Computed values

Task: estimate the PBE+D3 result for InGaAl2Sb4 (010) (Cm) (8.8 Å film).
Answer: calculated band gap 0.75 eV

Q: What does r²SCAN+rVV10 give for K2NiF4-type cesium tetrachlorocadmate (I4/mmm)?
A: The calculated band gap is 3.81 eV.
In experiments on Cs2CdCl4 (Ruddlesden-Popper n=1, I4/mmm), the optical gap is 4.91 eV (nanostructure, 11 nm, diffuse reflectance UV-vis).

Q: What does PBEsol with the coupling to phonons give for Heusler Au2ZrIn?
A: The electronic specific heat coefficient γ is 4.47 mJ/(mol K²).

Task: estimate the PBE result for TaSiC2 (P-4m2).
Answer: lowest ω_opt(Γ) (< 0 if imaginary) 192.4 1/cm

Q: What does r2SCAN give for GdAgCuI5 (P-1)?
A: The atomic volume is 37.2 Å^3/atom.

Q: What does r2SCAN give for CuFe2CrS5 (Pnma)?
A: The total magnetic moment per atom is 0.00 Bohr magnetons per atom.

Q: What does r²SCAN+rVV10 give for MnGeTe2 (I41/amd)?
A: The calculated band gap is 0.29 eV.

Task: estimate the r2SCAN result for Si5O8Br4 (I-4).
Answer: density ρ 2.34 g cm⁻³, decomposition energy (negative if stable) 51 meV atom⁻¹ and E_coh 5.37 eV/atom

Task: estimate the r2SCAN result for CrB-type scandium monosilicide (Cmcm).
Answer: atomic volume 18.1 Å^3/atom

Task: estimate the optB88-vdW result for WSTe (R3m).
Answer: E_f -0.26 eV/atom

Q: What does r2SCAN give for ZnAu2SiO4 (P42/nnm)?
A: The atomic volume is 14.0 Å^3/atom.

Task: estimate the r2SCAN result for Ti2Cd7B2 (P-6m2).
Answer: modulus of elasticity in shear 29 GPa and elastic modulus 75 GPa

Q: What does MS2 give for rock-salt zinc sulphide (Fm-3m)?
A: The energy relative to zinc blende is 289.8 meV atom⁻¹.

Q: What does PET-OMAD-S (machine-learned potential) give for ZnHg3Te4 (P-43m)?
A: The polycrystalline shear modulus in the Voigt-Reuss-Hill approximation is 13.72 GPa, the VRH Young's modulus is 37.25 GPa, the highest Γ-point phonon frequency of the simulation cell is 164.5 1/cm, the mixing enthalpy with respect to F-43m ZnTe and F-43m HgTe is 7.225 meV atom⁻¹, the polycrystalline Poisson's ratio ν (Hill average) is 0.357 and the polycrystalline longitudinal sound velocity is 2.881 km s⁻¹.

Task: estimate the r²SCAN+rVV10 result for CaInTeI2 (P-3m1).
Answer: density ρ 4.65 g cm⁻³, decomposition energy (negative if stable) 7 meV atom⁻¹ and E_coh 3.33 eV/atom

Q: What does r²SCAN+rVV10 give for Fr2PoI4Br2 (I4/mmm)?
A: The calculated band gap is 1.82 eV.

Task: estimate the RPBE result for ZnGeN2 (R3m).
Answer: lowest ω_opt(Γ) (< 0 if imaginary) 118.7 1/cm

Q: What does r²SCAN+rVV10 give for Zn4SI6 (F-43m)?
A: The atomic volume is 35.4 Å^3/atom.

Q: What does r²SCAN+rVV10 give for PdPt2I6 (Pnnm)?
A: The density ρ is 6.79 g cm⁻³, the decomposition energy (negative if stable) is 46 meV atom⁻¹ and the E_coh is 2.98 eV/atom.

Task: estimate the DD-r²SCANH with spin-orbit coupling result for AgSCN (silver(I) thiocyanate) (R3m).
Answer: energy by which the lowest direct gap exceeds the band gap with the DD-r2SCANH functional 0.41 eV

Task: estimate the Boltzmann equation in PET-MAD, on a structure that the potential relaxed and DFT didn't result for KAgO2 (Cmcm) (temperature: 300).
Answer: average phonon thermal conductivity at 300 K from Boltzmann transport with an ML potential 4.61 W/m·K, lattice thermal conductivity along the most conductive direction at 300 K from the Boltzmann transport equation with a machine-learned potential 10.35 W/m·K, phonon thermal conductivity κph in the direction where it is lowest, from the Boltzmann equation with an ML potential at 300 K 1.30 W/m·K, lattice thermal conductivity anisotropy ratio κ_max/κ_min at 300 K (BTE, machine-learned potential) 7.94, average isotopically pure lattice thermal conductivity at 300 K (BTE, machine-learning potential) 4.65 W/m·K and MLIP-BTE average phonon linewidth normalized by frequency at 300 K 3.0 %

Task: estimate the r2SCAN result for CuZnO2 (I-42d).
Answer: atomic volume 11.6 Å^3/atom

Task: estimate the HSE06 result for ZnSnS3 (R3c).
Answer: calculated largest spacing between adjacent energy levels near the Fermi level 1.171 eV and calculated energy separation between the highest filled and lowest empty states 1.171 eV

Q: What does r2SCAN give for CsInO2 (C2/c)?
A: The atomic volume is 24.7 Å^3/atom.